Simulation summary

| Crystal | Space group | Case | Method | Remark | Result | expt. |
|---|---|---|---|---|---|---|
| Hg2 Rb2 Sn1 Te4 | No. 12 | - | r²SCAN+rVV10 | - | E$_{form}$ -0.60 eV atom⁻¹ | - |
| Ti2Ir9Zn | P4/mmm | neutral Zn vacancy, Zn-rich | r²SCAN | - | formation energy 2.29 eV | - |
| Al3 Fe1 Si2(010) | No. 60 | outermost layer Si, subsurface Al | r²SCAN | - | directionally averaged tensile surface stress 2.7 N/m | - |
| F6 H1 Sb1 | No. 12 | - | r²SCAN+rVV10 | - | shortest H–F bond length 1.14 Å; shortest Sb–F bond length 1.86 Å | - |
| C1 Hf2 O4 | No. 12 | no spin | r²SCAN+rVV10 | - | volume per atom 11.7 Å^3/atom | - |
| BiRuSe | P21/c | Se vacancy, in the growth that favours it most | r²SCAN with HSE06 band edges | - | formation energy with the Fermi level at midgap 3.12 eV | - |
| C1 P3 Zr5 | No. 193 | - | r²SCAN | - | resistivity–mean free path product along the worst axis 31.3 ×10⁻¹⁶ Ω m² | - |
| Br1 F4 Fr1 | No. 71 | - | r²SCAN | - | Br 4p electron count per atom (filled states) 3.3; barycentre of the filled part of the Br 4p band referenced to the valence band edge E$_v$ -4.07 eV; F 2p electron count per atom (filled states) 5.5; barycentre of the filled part of the F 2p band referenced to the valence band edge E$_v$ -3.02 eV | - |
| S3 Se1 Zn4 | No. 160 | at 300 K | r²SCAN | - | phononic part of the thermal conductivity for heat flow along the crystallographic a axis 19 W/m-K; lattice thermal conductivity κ$_l$ in the b direction 19 W/m-K; lattice part of the thermal conductivity along c 17 W/m-K | - |
| O6 Pb2 Sn1 Zr1 | No. 99 | - | PBEsol | - | harmonic average of the effective mass of holes over crystal directions 0.995 m_0 | - |
| Mg1 Pt5 Zn4 | No. 123 | - | r²SCAN | - | average interband ε₂ between 800 and 2500 nm 20 | - |
| H3 Rh1 Y1 | No. 63 | - | r²SCAN | - | resistivity–mean free path product along the worst axis 952 ×10⁻¹⁶ Ω m² | - |
| famatinite-type Cu$_3$AsSe$_4$ | - | - | r²SCAN | - | thermal expansion coefficient along the a axis at room temperature 11.5 10⁻⁶/K; α$_b$ (300 K) 11.5 10⁻⁶/K; c-axis CTE at room temperature 11.4 10⁻⁶/K | - |
| glassy Fe$_{51}$Ni$_{34}$B$_{15}$ | - | - | r²SCAN | a learned potential made the glass; this method failed its lab check | κ$_{lat}$ at room temperature 0.94 W/m-K | - |
| Sb(01$\bar{1}$5)/ZnPtF$_6$(12$\bar{3}$2) interface | - | - | r²SCAN+rVV10 | this method failed a lab check: work of separation | work of separation 0.51 J/m^2 | - |
| diyttrium carbide electride | No. 166 | - | r²SCAN+D4 | - | sliding energy barrier 8.88 meV Å⁻²; sliding energy barrier (higher value if there are two interlayer gaps) 8.88 meV Å⁻² | - |
| Cr1 Cu1 Se4 Ti1 | No. 74 | - | r²SCAN | - | logarithmic derivative of the magnetic moment with respect to volume 0.49; B 80.1 GPa | - |
| B1 Cu1 S2 | No. 4 | n-type conduction | r²SCAN + spin-orbit coupling | The undoped crystal's own electrons and holes change the coefficient by 10 μV/K or more up to 10¹⁸ per cm³ at 900 K, and the second set's often at heavier doping and lower temperature too. Those values hang on the gap, and on giving electrons and holes the same relaxation time. r2SCAN usually makes a gap too narrow. HSE06 gives these bands a gap of 1.96 eV | Seebeck coefficient (1e+18 cm⁻³ doping, 300 K) -598 μV K⁻¹; Seebeck coefficient (1e+19 cm⁻³ doping, 300 K) -400 μV K⁻¹; Seebeck coefficient (1e+20 cm⁻³ doping, 300 K) -209 μV K⁻¹; Seebeck coefficient (1e+21 cm⁻³ doping, 300 K) -65 μV K⁻¹ | - |
| gray As | R-3m | - | r²SCAN+rVV10 | - | shear modulus 28.7 GPa; elastic modulus 70.5 GPa; Poisson's ratio 0.23; calculated density 5.67 g/cm³; B 27.9 GPa; elastic anisotropy index Aᵁ 5.7 | Young's modulus 75.8 GPa, density 5.73 g/cm³ (grey, trigonal, 298 K), bulk modulus 41.2 GPa (single crystal, single-crystal X-ray diffraction in helium at room temperature) |
| La1 O6 Sr2 Ta1 | No. 12 | -1% biaxial strain in the (001) plane | PBEsol | - | volume per atom 14.8 Å^3/atom | - |
| technetium hexafluoride (TcF$_6$) | No. 148 | - | r²SCAN+D3(BJ) | doubtful: a missing or small moment may come from starting with too little spin, or none | D(E) averaged from about 0.2 eV below to about 0.2 eV above E$_F$ 1.774 states/eV per atom | - |
| Hf1 P1 V2(100) | No. 63 | 8.3 Å film | HSE06 | - | calculated band gap 0.00 eV | - |
| Sb2 Zn1 Zr6 | No. 189 | - | MACE-MPA-0 (machine-learned potential) | - | volume per atom 21.8 Å^3/atom | - |
| Al1 C2 Ge1 Zr4 | No. 187 | - | r²SCAN | - | Ge 4p electron count per atom (filled states) 2.8; centroid of the occupied Ge 4p PDOS (E$_F$ = 0) -2.65 eV; C 2p electron count per atom (filled states) 3.3; centroid of the occupied C 2p PDOS (E$_F$ = 0) -3.22 eV | - |